## La$_{2}$PdGe$_{2}$ (space group C2/m), neutral hydrogen interstitial defect, 30-atom cell, from the pure elements
GGA-PBEsol results
formation energy: -0.81 eV

## film of Ir(111) on bixbyite-structured In$_{2}$O$_{3}$(110)
r2SCAN+rVV10 with HSE06 band edges results
electron barrier: 0.18 eV

## monoclinic niobium ditelluride
r2SCAN+rVV10 results
mean phonon frequency (Nb): 168 cm-1
mean phonon frequency (Te): 121 cm-1

## Sr2CoSbO6 (space group I4/mmm)
r²SCAN results
mean spins with what they induce (Co): 3.88 μB

## La$_{2}$Pt$_{4}$SnSi$_{3}$ (space group C222)
GGA-PBEsol results
density of states within about 0.4 eV of the Fermi level: 0.519 states/eV per atom

## Rb4H4Te2O10·10H2O (space group P-1)
r²SCAN results
shear modulus: 10.8 GPa
Young's modulus: 28.8 GPa
Poisson ratio: 0.33
density: 2.96 g/cm³
hydrostatic bulk modulus: 28.2 GPa
universal anisotropy index: 0.48

## Cs$_{2}$Ca$_{2}$H$_{2}$Cl$_{3}$F (space group Cmcm)
HSE results
volume: 26.0 Å³ per atom

## FeAs$_{4}$ (space group C222$_{1}$), vacant iron site, in the growth that favours it most
r2SCAN with HSE06 band edges results
remark: further charges may be stable
formation energy with Fermi level at valence band top (charge -2): 3.05 eV

## Mg$_{3}$PN (space group P2$_{1}$/m)
r²SCAN results
volume: 17.8 Å³ per atom

## ScPt (space group Pnma)
r²SCAN results
interband ε2 (0.5 eV): 58
interband ε2 (0.75 eV): 49
interband ε2 (1 eV): 40
interband ε2 (1.25 eV): 24
interband ε2 (1.5 eV): 18
interband ε2 (2 eV): 15

## Ca$_{4}$Y$_{4}$Mn$_{3}$SnNb$_{4}$O$_{24}$ (space group P1)
r²SCAN results
bulk modulus: 137 GPa

## ScZrMo4 (space group F-43m), dilute In solute
r²SCAN results
remark: it replaces Mo
heat of solution at saturation: 1.89 eV
change of volume: 6.1 Å³ per solute atom

## Cu$_{2}$Au (space group Cmcm), (131) surface
r²SCAN results
work function: 4.90 eV

## MgBeSe$_{2}$ (space group Cm)
r²SCAN results
elastic constant (C46): 8.0 GPa

## C16H20S2 (space group P-1)
HSE06+D3(BJ) results
remark: doubtful: the cell isn't fully relaxed
volume: 9.2 Å³ per atom

## bismuth niobate (BiNbO$_{4}$) (space group C2/c)
GW (G0W0 from r2SCAN) results
computed least direct gap: 4.00 eV
quasiparticle weight at valence top: 0.77
quasiparticle weight at conduction bottom: 0.78
computed band gap with spin-orbit coupling: 3.66 eV
computed least direct gap with spin-orbit coupling: 3.74 eV
observed: BiNbO4 (Pnna): band gap = 3.08 eV (powder, diffuse reflectance); BiNbO4 (P-1): optical gap = 3.36 eV (at an unstated temperature, by diffuse reflectance, on a polycrystal)

## TlEuPS$_{4}$ (space group Pnma)
r2SCAN+rVV10 results
elastic constant (C11): 32.3 GPa
elastic constant (C12): 15.3 GPa
elastic constant (C13): 31.5 GPa
elastic constant (C22): 68.9 GPa
elastic constant (C23): 16.3 GPa
elastic constant (C33): 48.1 GPa

## Sr$_{2}$Zr$_{7}$O$_{16}$ (space group R$\bar{3}$), hole carriers
HSE06 with spin–orbit coupling results
Seebeck coefficient at 600 K (doping 1e+18 per cm³): 718 μV/K
Seebeck coefficient at 600 K (doping 1e+19 per cm³): 520 μV/K
Seebeck coefficient at 600 K (doping 1e+20 per cm³): 322 μV/K
Seebeck coefficient at 600 K (doping 1e+21 per cm³): 132 μV/K

## Co$_{4}$Al$_{3}$Si (space group P4/mmm)
r²SCAN results
mean Bader basin volume (Co): 15.9 Å³
mean Bader basin volume (Al): 4.9 Å³
mean Bader basin volume (Si): 10.5 Å³

## MnPt2Te6 (space group C2/m)
r2SCAN+rVV10 results
mean Bader basin volume (Mn): 12.5 Å³
mean Bader basin volume (Pt): 20.3 Å³
mean Bader basin volume (Te): 31.9 Å³

## Sc6NiTe2 (space group P-62m)
r²SCAN results
density: 4.97 g/cm³

## trirutile Ta$_{2}$VO$_{6}$
r2SCAN+U results
density: 8.09 g/cm³
energy above competing phases: -60 meV/atom

## Rb3Ta2AsS11 (space group Cc)
HSEsol results
formation energy: -0.96 eV per atom

## SrCa$_{2}$Cu$_{2}$Si$_{2}$ (space group R$\bar{3}$m)
r²SCAN results
shear modulus: 24.0 GPa
Young's modulus: 58.3 GPa
Poisson ratio: 0.21
density: 3.59 g/cm³
hydrostatic bulk modulus: 21.9 GPa
universal anisotropy index: 6.4